First-principles data

Formula; Space group; System; Functional; Remark; Maximum zone-center phonon frequency (no LO-TO splitting) [1/cm]; measured
rutile-type F2Zn; -; at p = 3 GPa; PBEsol; without LO-TO splitting; 530; F2Zn (rutile, P42/mnm) at ambient pressure: highest zone-centre phonon = 522 cm⁻¹ (B2g Raman)
B1 PbSe; -; -2.4% biaxial (001) strain at constant perpendicular cell length; PET-MAD-S 1.6 (machine-learned potential); without LO-TO splitting; 74; unstrained PbSe (NaCl type, Fm-3m): zone-centre TO phonon = 44 cm⁻¹ (77 K)
InN4Sc2Y; Cmmm, #65; -; PBEsol; without LO-TO splitting; 621; -
pyrite FeS2; Pa-3, #205; at p = 20 GPa; PET-OMAD-S (machine-learned potential); without LO-TO splitting; 498; FeS2 (pyrite, cubic, Pa-3) at ambient pressure: highest zone-centre phonon = 430 cm⁻¹ (single crystal, 300 K, micro-Raman)